{"formula": "TaSb2", "sg": "C2/m", "experiment": "bulk modulus 131.2 GPa (monoclinic, third-order Birch-Murnaghan fit, high-pressure synchrotron XRD)", "xc": "r²SCAN", "modulus of rigidity (G) [GPa]": 78.7, "E [GPa]": 190, "Poisson coefficient": 0.21, "volumetric mass density [g/cm3]": 10.3, "bulk modulus [GPa]": 108, "universal elastic anisotropy (AU)": 0.39}
{"formula": "AgCuAl₂Te₄", "sg": "I4̄", "case": "(102)-oriented surface", "xc": "r2SCAN+rVV10", "surface energy σ [J m-2]": 0.52}
{"formula": "NbP₂Se₆", "sg": "P1", "xc": "r2SCAN+rVV10", "elastic modulus c11 [GPa]": 63.1, "elastic modulus c12 [GPa]": 20.5, "elastic modulus c13 [GPa]": 2.8, "elastic modulus c22 [GPa]": 62.6, "elastic modulus c23 [GPa]": 3.5, "elastic modulus c33 [GPa]": 26.4}
{"formula": "Ir₃PtCu₂", "sg": "P4mm", "xc": "SevenNet-l3i5 (machine-learned potential)", "C44 [GPa]": 85.81, "ν (Hill average)": 0.348, "speed of sound (longitudinal, polycrystalline) [km s⁻¹]": 3.803, "aggregate shear-wave velocity VS [km s⁻¹]": 1.836, "Debye temperature from elastic constants [K]": 254.5}
{"formula": "chromium vanadate", "sg": "C2/m", "experiment": "CrVO4 (Cmcm): volume 11.38 Å³/atom (diffraction)", "xc": "r2SCAN+U", "cell volume per atom [Å3/atom]": 11.3}
{"formula": "beta′-molybdenum trioxide", "case": "neutral O vacancy", "xc": "r²SCAN", "ΔM_tot per vacancy [Bohr magnetons]": 0.00}
{"formula": "C₆H₁₁Cl₃O₂", "sg": "P2₁", "xc": "r2SCAN+rVV10", "electron effective mass me* along the b direction [m_0]": 5.8, "effective mass of electrons at an angle of 37° to the normal of the (100) plane [m_0]": 22}
{"formula": "ordered Y₂Mg₀.₅Zn₀.₅", "sg": "P4/mmm", "xc": "r²SCAN", "E_form [eV atom⁻¹]": -0.15}
{"formula": "MgSi0.5Ge0.5N2", "sg": "Pna21", "case": "random alloy", "xc": "r²SCAN", "enthalpy of mixing [meV atom⁻¹]": 7.1, "regular-solution interaction parameter [eV per shared site]": 0.114, "volumetric mass density [g/cm3]": 3.82, "volume in excess of the Vegard's law prediction [%]": 0.0}
{"formula": "Ac₂HgOsO₈", "sg": "C2/m", "xc": "r2SCAN + spin-orbit coupling", "hole-band spin splitting [meV]": 0.00, "valence-band spin-splitting strength αv [eV Å]": 0.00, "spin splitting of the conduction band [meV]": 0.00, "spin-splitting strength α in the conduction band [eV Å]": 0.00}
{"formula": "LiSmCu₂P₂", "sg": "P3̄m1", "xc": "r²SCAN", "critical temperature Tc (Coulomb pseudopotential μ* = 0.10, 4f moments excluded) [K]": 0.00, "critical temperature Tc (Coulomb pseudopotential μ* = 0.16, 4f moments excluded) [K]": 0.00}
{"formula": "L12 AuCu₃", "case": "Lu substituting for Au, 1 in 8", "xc": "GGA-PBEsol", "remark": "doubtful", "ΔE_sub [eV]": -0.04}
{"formula": "olivine-type Mn₂SiS₄", "case": "at 600 K", "xc": "r²SCAN", "third-order force as a percentage of the second-order force for classical thermal displacements": 25, "Γ_4ph as a percentage of Γ_total for heat-carrying phonons": 16, "percentage contribution of tunneling to thermal conductivity": 26}
{"formula": "barium nickel pyrophosphate", "sg": "P1̄", "xc": "r2SCAN+U", "specific heat cv at 298 K [J g⁻¹ K⁻¹]": 0.495}
{"formula": "BaSi(PO₄)₂", "sg": "C2/m", "case": "O self-interstitial", "xc": "DD-RSH-CAM", "transition level ε(0/+) measured from the VBM [eV]": 3.03, "transition level ε(0/+) measured down from the CBM [eV]": 6.87, "transition level ε(2-/0) measured from the VBM [eV]": 5.13, "transition level ε(2-/0) measured down from the CBM [eV]": 4.77}
{"formula": "Zr₆RuBi₂", "sg": "P6̄2m", "xc": "r²SCAN", "Zr 4d electron count per atom (filled states)": 3.1, "band center ε_4d − EF of occupied Zr states [eV]": -1.69, "Ru 4d electron count per atom (filled states)": 7.3, "band center ε_4d − EF of occupied Ru states [eV]": -2.60, "Bi 6s electron count per atom (filled states)": 1.6, "band center ε_6s − EF of occupied Bi states [eV]": -11.74}